{"compound": "Cd4NaP3", "space_group": "R-3m, No. 166", "method": "r2SCAN", "mean Bader charge (Na) [e]": 0.86, "mean Bader charge (Cd) [e]": 0.59, "mean Bader charge (P) [e]": -1.07}
{"compound": "bilayer with InOCl on top of Cu2WS4", "method": "r2SCAN+rVV10 with HSE06 band edges", "remark": "this method failed a lab check: barrier for holes", "hole barrier from the lower sheet into the upper [eV]": 2.35}
{"compound": "a-SiO2", "system": "Sc incorporated on the Si site, site-averaged", "method": "r2SCAN", "remark": "the same calculation in HSE06 failed its lab check; a learned potential made the glass", "transition level above valence band (0/-1) [eV]": 1.29}
{"compound": "YMgAlSe4", "space_group": "Imma", "system": "self-trapped electron", "method": "r2SCAN+rVV10", "remark": "no self-trapped carrier was found", "trapping energy [eV]": 0.00}
{"compound": "MoNi3/AlN(10-10) interface", "method": "r2SCAN", "interface energy [J/m²]": 2.49}
{"compound": "PbYO2Cl", "space_group": "I4mm, No. 107", "method": "DD-r2SCANH", "calculated band gap [eV]": 5.14}
{"compound": "RbCs2Ge2Br7", "space_group": "C2/m, No. 12", "method": "r2SCAN+rVV10", "mean electron mass [m_e]": 0.29}
{"compound": "I41/amd Mg2NF(101) on R-3m TlBiS2(0001)", "method": "r2SCAN+rVV10 with HSE06 band edges", "valence offset (film less substrate) [eV]": -0.551, "conduction offset (film less substrate) [eV]": 2.72}
{"compound": "In2RaBr6", "space_group": "R3, No. 146", "method": "HSE06+D3(BJ)", "lowest optical phonon at the zone centre (negative if imaginary) [cm⁻¹]": 24.46}
{"compound": "InPd2Ba", "space_group": "P6_3/mmc, No. 194", "method": "r2SCAN", "bulk modulus [GPa]": 52}
{"compound": "CoO2", "space_group": "Pnnm, No. 58", "method": "r2SCAN+U", "bulk over shear modulus": 1.63, "longitudinal sound speed [km/s]": 8.64, "transverse sound speed [km/s]": 5.02, "mean sound speed [km/s]": 5.57, "Debye temperature [K]": 817, "minimum lattice thermal conductivity [W/(m K)]": 2.5}
{"compound": "ZnNi6Mn", "space_group": "P-6m2, No. 187", "method": "r2SCAN", "elastic constant (C11) [GPa]": 294, "elastic constant (C12) [GPa]": 150, "elastic constant (C13) [GPa]": 103, "elastic constant (C33) [GPa]": 364, "elastic constant (C44) [GPa]": 65.9}
{"compound": "Au4Cu3Ni2", "space_group": "I4/mmm, No. 139", "method": "r2SCAN", "calculated band gap [eV]": 0.00}
{"compound": "AlSe", "space_group": "P6_3/mmc, No. 194", "system": "p-type carriers", "method": "HSE06 + spin-orbit coupling", "Seebeck coefficient at 600 K (doping 1e+18 per cm³) [μV/K]": 590, "Seebeck coefficient at 600 K (doping 1e+19 per cm³) [μV/K]": 392, "Seebeck coefficient at 600 K (doping 1e+20 per cm³) [μV/K]": 198}
{"compound": "LaSn", "space_group": "Cmcm", "method": "PBEsol", "remark": "without LO-TO splitting", "top optical phonon [cm-1]": 148}
{"compound": "InZn6Mg6", "space_group": "Immm, No. 71", "method": "r2SCAN", "energy of formation [eV/atom]": -0.05}
{"compound": "K3Zn2F7", "space_group": "I4/mmm", "system": "+1.6% biaxial strain in the (100) plane", "measured": "unstrained K3Zn2F7 (I4/mmm): volume 14.60 Å³/atom (diffraction)", "method": "PET-MAD-S 1.6 (machine-learned potential)", "volume [Å³/atom]": 14.7}
{"compound": "Bi3CuGd5", "space_group": "P6_3/mcm, No. 193", "method": "r2SCAN+rVV10", "energy of formation [eV/atom]": -0.84}
{"compound": "MgCuAg2F6", "space_group": "P2_1/c, No. 14", "method": "r2SCAN+U", "energy above hull [meV/atom]": 12, "density [g/cm³]": 5.73}
{"compound": "RhMgB", "space_group": "P6_222, No. 180", "method": "r2SCAN", "interband ε2 (0.5 eV)": 43, "interband ε2 (0.75 eV)": 28, "interband ε2 (1 eV)": 18, "interband ε2 (1.25 eV)": 17, "interband ε2 (1.5 eV)": 25, "interband ε2 (2 eV)": 19}
{"compound": "Mn2Mo3O8", "space_group": "P63mc", "method": "vdW-DF-cx", "net moment [μB/atom]": 0.00}
{"compound": "Mo2ScCsO8", "space_group": "P-3m1, No. 164", "system": "F incorporated on the O sublattice, Wyckoff position 2d (1/3, 2/3, 0.06), most favorable growth conditions for the defect", "method": "r2SCAN with HSE06 band edges", "remark": "further charges may be stable", "formation energy with Fermi level in mid gap [eV]": 0.20}
{"compound": "Mg2Sr3Ba4", "space_group": "C2/m, No. 12", "method": "r2SCAN", "energy of formation [eV/atom]": 0.02}
{"compound": "LaFeO3", "space_group": "Imma", "method": "r2SCAN+U", "distance to the next valence band of its spin [eV]": 0.04}
{"compound": "Ti3MnS6", "space_group": "R-3, No. 148", "method": "r2SCAN", "field gradient Vzz (Mn) [×10²¹ V/m²]": -2.29, "field gradient's asymmetry (Mn)": 0.00, "quadrupole coupling size (Mn) [MHz]": 18.3, "highest NQR line (Mn) [MHz]": 5.49, "field gradient Vzz (S) [×10²¹ V/m²]": 2.35, "field gradient's asymmetry (S)": 0.30}
{"compound": "B4TeSe3S4", "space_group": "P1, No. 1", "method": "r2SCAN", "hole mass (harmonic mean over directions) [m_e]": 0.856}
{"compound": "CuNi4Ca", "space_group": "P-6m2, No. 187", "method": "r2SCAN", "interband ε2 (3 eV)": 11, "interband ε2 (5 eV)": 5.0}
{"compound": "CsKPdGe2", "space_group": "P-6m2", "system": "+1% biaxial strain in the (10-10) plane", "method": "PBEsol", "volume [Å³/atom]": 41.6}
{"compound": "BaGdCl5", "space_group": "C2/c", "method": "r2SCAN+rVV10", "bulk over shear modulus": 2.43, "longitudinal sound speed [km/s]": 3.98, "transverse sound speed [km/s]": 2.05, "mean sound speed [km/s]": 2.30, "Debye temperature [K]": 232, "minimum lattice thermal conductivity [W/(m K)]": 0.52}
{"compound": "Li2Sc2ZrSe6", "space_group": "C2/m", "method": "r2SCAN", "energy above hull [meV/atom]": 8, "cohesive energy [eV/atom]": 4.67, "density [g/cm³]": 4.48}
{"compound": "HgGeSe", "space_group": "P3m1, No. 156", "method": "r2SCAN and r2SCAN+rVV10", "electronic permittivity": 10.9, "ionic permittivity": 1.82, "refractive index": 3.30, "birefringence": 0.124, "reflectance below the gap": 0.286, "electronic polarisability [Å³ per formula unit]": 15.0}
{"compound": "HfVO4", "space_group": "P2/c", "system": "at 300 K", "method": "r2SCAN+U", "lattice thermal conductivity [W/(m K)]": 8.2, "isotopically pure lattice thermal conductivity [W/(m K)]": 8.2, "lattice thermal conductivity in 100 nm grains [W/(m K)]": 5.3, "lattice thermal diffusivity [mm²/s]": 2.8, "isochoric heat capacity [MJ/(m³ K)]": 2.96, "heat capacity weighted anharmonic linewidth percent of frequency": 1.9}